Calculated properties

TiHf₂S₆ in P3̄m1 was studied in r²SCAN+D4, where its V/N equals 21.7 Å³ per atom.
Li₃IO₄ in Pmn2₁ was studied in r2SCAN, where its V/N equals 12.4 Å³ per atom.
RuB2-type osmium diboride was studied in vdW-DF-cx, where its V/N equals 9.2 Å³ per atom. In experiments on OsB2 (Pmmn), the volume is 9.14 Å³/atom (diffraction).
Within r²SCAN+U, Ti₆LaO₁₂ in Cm is found to have a V/N of 11.7 Å³ per atom.
Within r²SCAN+rVV10, ordered Sn₀.₅Ge₀.₅Se₂ in I4̄ is found to have a V/N of 29.0 Å³ per atom.
Within MACE-MPA-0+D3(BJ) (machine-learned potential), UO₂Br in Cmcm (uniaxially strained by +1.6% along [100]) is found to have a V/N of 20.8 Å³ per atom. Experiment gives unstrained UO2Br (Cmcm) a volume of 20.63 Å³/atom (diffraction).
RuZrAs in Pnma was studied in r2SCAN, where its V/N equals 16.5 Å³ per atom.
The random-alloy phase of Cu₂ZnSn₀.₈₇₅Ge₀.₁₂₅S₄ in I4̄ was studied in r2SCAN, where its V/N equals 19.7 Å³ per atom.